Experimentally, Ag (Fm-3m) has a volume of 17.05 Å³/atom (293 K, diffraction). With r²SCAN, we obtain for Ag (elemental silver) [Im-3m] a volume per atom of 17 Å³ per atom.
With HSE, we obtain for HgCd4O5 [I4/m] a volume per atom of 13 Å³ per atom.
With r²SCAN, we obtain for CdBeS2 [I-42d] a volume per atom of 19 Å³ per atom.
Calculations on CaNiNb2N4 [Cmcm] with r²SCAN yield a volume per atom of 11 Å³ per atom.